According to DFT (r2SCAN), orthorhombic CeVN2 [Pmmn] has a volume of 12.2 Å³ per atom. At the DFT (r2SCAN) level, monoclinic Sc5HfN6 [C2/m] shows a volume of 11.4 Å³ per atom. At the PET-OMat-S (machine-learned potential) level, tetragonal Fe5Pt4 [I4/mmm] shows a volume of 12.6 Å³ per atom. At the r2SCAN+rVV10 level, orthorhombic CsAgSe4 [P212121] shows a volume of 30.0 Å³ per atom. When CsAgSe4 (P212121) is measured, the volume is 30.79 Å³/atom (diffraction). According to DFT (r2SCAN), tetragonal Y2Rh5GaB2 [P4/mbm] has a volume of 14.1 Å³ per atom. According to DFT (r2SCAN), a random mixed crystal of Zr2Si0.5Ir0.5 [I4/mcm] has a volume of 19.7 Å³ per atom. According to DFT (r2SCAN), tetragonal ErPd2Si2 [I4/mmm] has a volume of 16.7 Å³ per atom. In experiments on it, the volume is 16.34 Å³/atom (diffraction). At the DFT (r2SCAN) level, hexagonal Zr2MnAl3 [P63/mmc] shows a volume of 17.5 Å³ per atom. According to PET-MAD-S 1.6 (machine-learned potential), trigonal Zr2S [P-3m1] has a volume of 20.3 Å³ per atom. According to r2SCAN+rVV10, orthorhombic Y7Pt2Se2 [Imm2] has a volume of 25.3 Å³ per atom. According to HSE03, orthorhombic Nb4Ta4SiGe3 [Amm2] has a volume of 17.0 Å³ per atom. According to DFT (r2SCAN), monoclinic Fe2Pd8Sb [C2/m] has a volume of 15.1 Å³ per atom. At the r2SCAN+U level, orthorhombic Tl2PbVO4 [Pnma] shows a volume of 20.7 Å³ per atom. According to DFT (PBEsol), monoclinic Zn2GeAs3 [Cm] (remark: doubtful: it relaxed to a cell whose proportions differ from the given one's by over 8%) has a volume of 22.1 Å³ per atom. According to PET-MAD-S 1.6+D3(BJ) (machine-learned potential), rhombohedral Cs3KNa2P3H3 [R3] has a volume of 27.4 Å³ per atom. According to DFT (r2SCAN), YPd2Ag [P4/mmm] has a volume of 17.9 Å³ per atom. According to r2SCAN-L, tetragonal CaRh2Ge2 [I4/mmm] has a volume of 18.1 Å³ per atom. At the r2SCAN+rVV10 level, cubic potassium thioarsenite (K3AsS3) [P213] shows a volume of 28.7 Å³ per atom. At the DFT (r2SCAN) level, tetragonal RbKGa2Pb2 [P4mm] shows a volume of 33.0 Å³ per atom. At the DFT (r2SCAN) level, pyrochlore calcium pyroniobate shows a volume of 12.9 Å³ per atom. Experimentally, it has a volume of 12.56 Å³/atom (diffraction). At the DFT (r2SCAN) level, trigonal Rh2Ir2Cu [P-3m1] shows a volume of 13.6 Å³ per atom. According to DFT (r2SCAN), NaAgCd2In2S6 [Pm] has a volume of 25.6 Å³ per atom. According to r2SCAN+rVV10, orthorhombic C2H6Cl5TaTe [Cmc21] has a volume of 17.3 Å³ per atom. As measured, it has a volume of 17.25 Å³/atom (100 K, diffraction). According to DFT (LDA), hexagonal Ta2Sn [P63/mmc] has a volume of 18.1 Å³ per atom.